First-principles data

Task: estimate the r²SCAN result for B2 ScRh.
Answer: volume per atom 16.5 Å³ per atom
Measurements on it find a volume of 16.45 Å³/atom (diffraction).

Task: estimate the r2SCAN+D3(BJ) result for InTaO$_4$ (I4$_1$md).
Answer: volume per atom 12.2 Å³ per atom
In experiments on InTaO4 (P2/c), the volume is 11.98 Å³/atom (diffraction).

Task: estimate the r²SCAN result for K$_3$Na$_3$CaMn$_{12}$Ga$_4$As$_{12}$Te$_4$ (P$\bar{3}$m1).
Answer: volume per atom 24.9 Å³ per atom

Q: What does r2SCAN+rVV10 give for C14H18O2 (P-1)?
A: The volume per atom is 8.1 Å³ per atom.

Task: estimate the optPBE-vdW result for ScZrRuCo (P4mm) (under biaxial strain of +1.2% in the (100) plane).
Answer: volume per atom 16.8 Å³ per atom

Q: What does r2SCAN+U give for Sn8W8O33 (P1)?
A: The volume per atom is 13.7 Å³ per atom.

Task: estimate the OFR2 result for IrNiCu (I4mm).
Answer: volume per atom 12.1 Å³ per atom

Task: estimate the GGA-PBEsol result for LaZnSi (P$\bar{6}$m2).
Answer: volume per atom 21.8 Å³ per atom